Laboratory data

## H6C4SN2O (P212121, 56 atoms per cell, 293 K, diffraction)
Experimental results
unit cell volume: 598.9 Å³

## Tl (β, bcc (A2), Im-3m, 2 atoms per cell, phase stable above 231 C)
Experimental results
unit cell volume: 58.5 Å³

## CoF2 (rutile, P42/mnm, 6 atoms per cell)
Experimental results
unit cell volume: 70.07 Å³

## Ta2AgF12 (P-1, Z = 1, diffraction)
Experimental results
unit cell volume: 222.6 Å³

## SrFe12O19 (M-type hexagonal ferrite, P63/mmc, 64 atoms per cell, 298 K)
Experimental results
unit cell volume: 692.2 Å³

## BN (wurtzite, P63mc, Z = 2, 298 K)
Experimental results
unit cell volume: 23.8 Å³

## C10H11ClN2O4 (P1, Z = 1, 118 K, diffraction)
Experimental results
unit cell volume: 276.4 Å³

## CdC2N3H2Cl (C2/c, Z = 12, 291 K, diffraction)
Experimental results
unit cell volume: 1409 Å³

## CrSb (NiAs type, P63/mmc, Z = 2)
Experimental results
unit cell volume: 80.51 Å³

## NaMgF3 (Pnma, Z = 4, 125 K, diffraction)
Experimental results
unit cell volume: 223.4 Å³

## RbSn2(PO4)3 (NASICON type, R-3, hexagonal axes, 108 atoms per cell, single crystal, 298 K, single-crystal X-ray diffraction)
Experimental results
unit cell volume: 1446 Å³

## K2Na2Nd4Nb2O13 (C2/c, Z = 4, 294 K, diffraction)
Experimental results
unit cell volume: 1409 Å³